r2SCAN+rVV10 gives K4La3CeTe8 (space group R-3m, rhombohedral) a calculated band-gap energy (incl. SOC) of 0.98 eV.
r2SCAN meta-GGA predicts that PaVCo2H6 (space group R-3m, rhombohedral) has a calculated band-gap energy (incl. SOC) of 0.00 eV.
HSE06 hybrid DFT predicts that La6PtS5 (space group C2/m, monoclinic) has a calculated band-gap energy (incl. SOC) of 0.00 eV.
HSE06 hybrid DFT predicts that Tl2Ra3O6 (space group I4/mmm, tetragonal) has a calculated band-gap energy (incl. SOC) of 0.00 eV.
Measurements on CrTa3S6 (P6322) find a band gap of 0 eV (metallic, no gap). r2SCAN meta-GGA gives CrTa3S6 (space group P6322, hexagonal) a calculated band-gap energy (incl. SOC) of 0.00 eV.
r2SCAN meta-GGA gives ScHf2As3 (space group C2/m, monoclinic) a calculated band-gap energy (incl. SOC) of 0.00 eV.
r2SCAN meta-GGA gives Sc2SbSe (space group R-3m, rhombohedral) a calculated band-gap energy (incl. SOC) of 0.00 eV.
r2SCANh gives Zn16Sn15TeO48 (space group R3) a calculated band-gap energy (incl. SOC) of 2.23 eV, a crystallographic density D_x of 6.85 g/cm^3 and an energy relative to the most stable decomposition products of 59 meV per atom.
r2SCAN+rVV10 gives MnPdTe2 (space group R3m) a calculated band-gap energy (incl. SOC) of 0.00 eV.
r2SCAN meta-GGA gives Tl4AcNp3O12 (space group Im-3m, cubic) a calculated band-gap energy (incl. SOC) of 0.33 eV.
r2SCAN meta-GGA gives YbNiGa2 (space group Cmcm, orthorhombic) a calculated band-gap energy (incl. SOC) of 0.00 eV.
Measurements on LaGaO3 (Pnma) find a band gap of 4.4 eV. dielectric-dependent hybrid r2SCAN predicts that LaGaO3 (space group Pnma, orthorhombic) has a calculated fundamental gap including SOC of 6.47 eV.
r2SCANh gives Al16GeSi7Se8 (space group I-4, tetragonal) a calculated band-gap energy (incl. SOC) of 1.90 eV, a crystallographic density D_x of 2.96 g/cm^3 and an energy relative to the most stable decomposition products of 60 meV per atom.
HSE06 hybrid DFT predicts that IrO3 (space group R-3c) has a calculated band-gap energy (incl. SOC) of 0.00 eV.
r2SCAN meta-GGA gives Ta3CoAl2N (space group Fd-3m, cubic) a calculated band-gap energy (incl. SOC) of 0.00 eV.
r2SCAN meta-GGA gives Ag2TeO4 (space group C2/m, monoclinic) a calculated band-gap energy (incl. SOC) of 0.00 eV.
r2SCAN meta-GGA predicts that HfIr (space group Cmcm, orthorhombic) has a calculated band-gap energy (incl. SOC) of 0.00 eV.
HSE06 hybrid DFT gives Ca4Sn3GeN8 (space group R-3m, rhombohedral) a calculated band-gap energy (incl. SOC) of 2.56 eV.
HSE06 hybrid DFT gives Pt2SnS3 (space group P-3m1, trigonal) a calculated band-gap energy (incl. SOC) of 0.00 eV.
r2SCAN+U+rVV10 gives Li5MnI8 (space group Cmmm, orthorhombic) a calculated band-gap energy (incl. SOC) of 0.00 eV.
HSE06+D3 predicts that PdSn11S24 (space group R-3, rhombohedral) has a calculated band-gap energy (incl. SOC) of 2.07 eV, a crystallographic density D_x of 4.70 g/cm^3 and an energy relative to the most stable decomposition products of 15 meV per atom.
HSE06 hybrid DFT predicts that SnSiTe3 (space group P-31m) has a calculated band-gap energy (incl. SOC) of 0.00 eV.
r2SCAN meta-GGA gives La2Pt5Ge (space group Cm, monoclinic) a calculated band-gap energy (incl. SOC) of 0.00 eV.
HSE06 hybrid DFT gives In3Sb (space group P63/mmc, hexagonal) a calculated band-gap energy (incl. SOC) of 0.00 eV.